MgTiCu2Ga2 [P-3m1], on the lattice of MgScCu2Ga2 | GGA-PBEsol | N(E) within ~0.2 eV of E_F: 0.346 states/eV per atom | intraband plasma frequency ω_p (isotropic average): 4.493 eV | in-plane Drude plasma frequency: 4.425 eV | c-axis unscreened plasma energy: 4.627 eV | direction-averaged resistivity scaling figure of merit (ρ_0λ): 14.49 10⁻¹⁶ Ω m² | ρ_0λ within the basal plane: 14.54 10⁻¹⁶ Ω m²
Hf2AlN [R-3m], same cell size and shape as Hf2GaN | DFT-LDA | N(E) within ~0.2 eV of E_F: 0.327 states/eV per atom | mean Fermi velocity ⟨v_F⟩: 5.404 10⁵ m/s
Si4GeSn3 [Pmm2], under 1 GPa | DFT-LDA | N(E) within ~0.2 eV of E_F: 0.043 states/eV per atom
CuZrSn [P63mc] | HISS | N(E) within ~0.2 eV of E_F: 0.308 states/eV per atom
NiCu4In3 [P3m1] | SCAN+rVV10 (remark: doubtful) | N(E) within ~0.2 eV of E_F: 0.505 states/eV per atom
TiMoAl2 [Imm2] | r2SCAN meta-GGA | N(E) within ~0.2 eV of E_F: 0.658 states/eV per atom | mean Fermi velocity ⟨v_F⟩: 2.784 10⁵ m/s
Mg2IrSi2 [P4/mbm], (100) surface plane, t_film = 15.5 Å | HSE06 hybrid DFT | N(E) within ~0.2 eV of E_F: 0.292 states/eV per atom
Ti2NbMn3 [P4/mmm], -0.75% uniaxial strain along [001] | r2SCAN meta-GGA (remark: doubtful: the k-mesh, or the interpolation on it, may be too coarse) | N(E) within ~0.2 eV of E_F: 0.909 states/eV per atom
FeRh2Al3 [P4/mmm] | r2SCAN+SOC | N(E) within ~0.2 eV of E_F: 0.357 states/eV per atom
Nb5Pt [Cmmm] | rev-vdW-DF2 | N(E) within ~0.2 eV of E_F: 0.782 states/eV per atom
ScCu2Ga4 [R-3m], on the lattice of ScIr2Ga4 | HSE06 hybrid DFT | N(E) within ~0.2 eV of E_F: 0.266 states/eV per atom
BaSrZn [P4/mmm], same cell size and shape as BaCaZn | r2SCAN meta-GGA | N(E) within ~0.2 eV of E_F: 0.861 states/eV per atom | intraband plasma frequency ω_p (isotropic average): 3.581 eV | in-plane Drude plasma frequency: 3.843 eV | c-axis unscreened plasma energy: 2.990 eV | direction-averaged resistivity scaling figure of merit (ρ_0λ): 18.22 10⁻¹⁶ Ω m² | ρ_0λ within the basal plane: 15.85 10⁻¹⁶ Ω m²
Ni2AuZn [Cmmm] | r2SCAN meta-GGA (remark: doubtful: the average over energy may be far from the value at the Fermi level itself, and can even change the other way) | N(E) within ~0.2 eV of E_F: 0.626 states/eV per atom
B2 RuGa [Pm-3m], -1.5% biaxial strain in the (001) plane | GGA-PBEsol | N(E) within ~0.2 eV of E_F: 0.848 states/eV per atom | mean Fermi velocity ⟨v_F⟩: 5.014 10⁵ m/s | energy difference ΔE with respect to the unstrained lattice: 6.402 meV/atom | average of the two in-plane principal stresses (tension taken as positive): -4.957 GPa
Ta3N [P-6m2] | optB88-vdW | N(E) within ~0.2 eV of E_F: 0.745 states/eV per atom | mean Fermi velocity ⟨v_F⟩: 3.842 10⁵ m/s
MnNi3 [I4/mmm] | GGA-PBEsol | N(E) within ~0.2 eV of E_F: 1.344 states/eV per atom | spin polarization near E_F: 11.87 % | highest spin magnetic moment among all atomic sites: 2.946 μB; vs lab value: MnNi3 (Pm-3m): ordered moment = 3.5 μB (for Mn, neutron diffraction)